DFT results

PdPtAuIn (space group F-43m) was studied in r2SCAN, where its Im ε_inter at ħω = 0.5 eV equals 75, its Im ε_inter at ħω = 0.75 eV equals 17, its Im ε_inter at ħω = 1 eV equals 7.1, its Im ε_inter at ħω = 1.25 eV equals 7.1, its Im ε_inter at ħω = 1.5 eV equals 10 and its Im ε_inter at ħω = 2 eV equals 10.

Experiment gives MgMoN2 (P63/mmc) a volume of 9.68 Å³/atom (298 K, diffraction). Within r2SCAN, MgMoN2 (space group P6_3/mmc) is found to have a V/N of 9.6 Å³ per atom.

GaAl3P2Sb2 (space group Cm) (+2% biaxial strain in the (001) plane) was studied in DD-r²SCANH, where its theoretical band gap equals 0.95 eV.

Electrons in K2MoO2S2 (space group C2/c) was studied in HSE06 + spin-orbit coupling, where its S (300 K, doping 1e+18 cm⁻³) equals -620 μV/K, its S (300 K, doping 1e+19 cm⁻³) equals -421 μV/K, its S (300 K, doping 1e+20 cm⁻³) equals -224 μV/K and its S (300 K, doping 1e+21 cm⁻³) equals -50 μV/K.

Mg3NpN4 (space group I4/mmm) was studied in r2SCAN, where its B/G equals 1.50, its P-wave velocity VP equals 6.74 km s⁻¹, its transverse acoustic velocity equals 4.01 km s⁻¹, its Debye-averaged speed of sound equals 4.44 km s⁻¹, its T_Debye equals 590 K and its lower limit of lattice thermal conductivity equals 1.6 W/mK.

SrMgAuSn2 (space group I-4m2) was studied in r2SCAN, where its theoretical band gap equals 0.00 eV.

Within r2SCAN, C15 CaIr2 (space group Fd-3m) is found to have an average spin moment per Ir atom including induced moments of 0.22 μ_B.

Ba3PdAu (space group Amm2) was studied in r2SCAN, where its orbital-resolved DOS at EF for Ba 5d (eV⁻¹ per Ba atom) equals 0.82, its orbital-resolved DOS at EF for Pd 4d (eV⁻¹ per Pd atom) equals 0.060 and its orbital-resolved DOS at EF for Au 5d (eV⁻¹ per Au atom) equals 0.029.